DFT results

alpha-gallium germanium telluride, As_Te defect, defect formation energy minimized over growth conditions
functional: r²SCAN+rVV10 with HSE06 band edges
ΔHf (EF = E_VBM + Eg/2): 0.21 eV

scandium niobium oxide (ScNbO₃) [Pca2₁]
functional: DFT (r2SCAN)
formation enthalpy: -3.23 eV atom⁻¹

Rh2O3(II)-type indium oxide
functional: DFT (r2SCAN)
main Raman peak position: 171 cm-1
percentage contribution of the strongest mode to the total integrated Raman intensity: 21
scattering efficiency of the most intense Raman band: 31 ×10⁻⁹ per cm per sr
summed Raman efficiency ΣS_i (all peaks): 150 ×10⁻⁹ per cm per sr
directionally averaged high-frequency permittivity: 4.68
measured: In2O3 (Ia-3): electronic permittivity = 3.95

TiRhCu2 [I4/mmm]
functional: DFT (r2SCAN)
G-modulus: 62.3 GPa
Young's modulus: 168 GPa
ν: 0.35
calculated density: 8.89 g/cm3
incompressibility K: 188 GPa
AU: 1.4

TiTe₂(0001) [P-3m1]/CrI₃(0001) [R-3] contact
functional: r²SCAN+rVV10 with HSE06 band edges
remark: this method failed a lab check: a barrier's change between two metals on one substrate
Schottky barrier Φn: 0.51 eV
Schottky barrier Φp: 0.97 eV

CaMg₂Au₂Ga₂ intermetallic [R-3m]
functional: DFT (r2SCAN)
Mg NQCC (absolute value): 0.443 MHz
highest Mg NQR frequency: 0.133 MHz
electric field gradient (EFG) Vzz at gallium nuclei: 13.3 ×10²¹ V/m²
ηQ(Ga): 0.00
Ga NQCC (absolute value): 55.1 MHz
highest Ga NQR frequency: 27.6 MHz

Rb₃Pd₉Ge₄Si₂ [Cmcm]
functional: DFT (r2SCAN)
calculated density: 7.54 g/cm3
decomposition energy (negative if stable): 47 meV per atom
E_coh per atom: 4.01 eV atom⁻¹
DOS(EF): 0.16 per eV per atom

Lu2ZrO5 [Cmcm], O vacancy, site 8f at 0 0.05 0.62
functional: DD-RSH-CAM
E(2+/1+) - E_VBM: 4.29 eV
E_CBM - E(2+/1+): 3.07 eV
E(1+/0) - E_VBM: 5.34 eV
E_CBM - E(1+/0): 2.02 eV
E(0/1-) - E_VBM: 6.60 eV
E_CBM - E(0/1-): 0.76 eV

strontium yttrium neptunium oxide (Sr₂YNpO₆) [P2₁/c]
functional: r²SCAN+U
calculated band gap: 1.77 eV

pilsenite (Bi4Te3) [R-3m]
functional: hybrid DFT (HSE06)
calculated band gap: 0.00 eV

antifluorite sodium oxide
functional: DFT-PBE
lattice parameter a: 5.591 Å
measured: a = 5.55 Å (295 K)

K6Si2O7 [P21/c], C on O's site, site 2a at 0 0 0, in the growth that favours it most
functional: r²SCAN with HSE06 band edges
ΔHf (EF = E_VBM + Eg/2): 3.20 eV